Computed values

We ran DFT (r2SCAN) on Sr2SbO2Se2 (space group C2/m) and found that its daylight transmittance of a 10 nm film is 62 %, its energy width ΔE of the hyperbolic window is 0.78 eV and its avg. Im ε_inter for λ from 800 to 2500 nm is 0.00.

We ran r2SCAN+rVV10 on amorphous SiON (42 at.% Si, 5.8 at.% O and 52.2 at.% N) (remark: a learned potential made the glass; this method failed its lab check; its conductivities tend to be low) and found that its harmonic (Allen-Feldman) thermal conductivity at 600 K is 1.85 W m⁻¹ K⁻¹.

We ran r2SCAN+rVV10 on CsRbNaBP2 (space group C2/m, no. 12) and found that its convex hull distance ΔE_hull is 6 meV per atom, its cohesive energy per atom is 3.23 eV per atom and its D_calc is 2.89 g/cm3.

We ran hybrid DFT (HSE06) on a (10-11)-oriented surface of Sr6GaN5 (space group P63/mcm, no. 193) (GaN-terminated, with Sr beneath, from the bulk band edges) and found that its valence band maximum below the vacuum level is 3.10 eV.

We ran r2SCAN+U+rVV10 on CrSn2O6 (space group P21212, no. 18) and found that its ΔE_f is -1.99 eV per atom.

When Zr3Pt3Sb4 (space group I-43d, no. 220) is calculated with DFT (r2SCAN), the ΔE_f is -0.91 eV per atom.

When CaGa2As2 (space group P2/m, no. 10) is calculated with DFT (r2SCAN), the mean net atomic charge of Ca from Bader analysis is 1.45 e, the mean net atomic charge of Ga from Bader analysis is 0.52 e and the mean net atomic charge of As from Bader analysis is -1.24 e.

We ran r2SCAN+rVV10 on LaPb3(110) (Pm-3m) on AlSb(110) (F-43m) (remark: this method failed a lab check: work of separation) and found that its interfacial work of separation is 0.98 J/m2.

We ran r2SCAN+rVV10 on amorphous C69H31 at 1.988 g/cm³ (remark: a learned potential made the glass) and found that its hydrostatic pressure is 7.0 GPa.

We ran DFT (r2SCAN) on NiPtZnIn (space group F-43m) and found that its density of states at the Fermi level with spin-orbit coupling is 0.47 per eV per atom.

Experimentally, unstrained SiO2 (P42/mnm) has an optical gap of 8.75 eV (single crystal, 290 K, optical absorption threshold). We ran DFT (PBEsol) on β-cristobalite silica (space group I-42d, no. 122) (sheared by +2.4% between the [110] and [001] axes) and found that its calculated smallest valence-to-conduction band gap at the same k-point is 5.760 eV.

We ran DFT (r2SCAN) on Sc4TiN5 (space group I4/mmm, no. 139) and found that its ħω_p (intraband, unscreened) is 3.55 eV, its lowest of the three principal unscreened plasma energies is 2.38 eV, its lowest-energy plasmon is 1.30 eV, its width of the transparent window on the high-energy side of the plasmon is 0.33 eV, its solar absorptivity of the opaque material is 64 % and its daylight transmittance of a 10 nm film is 63 %.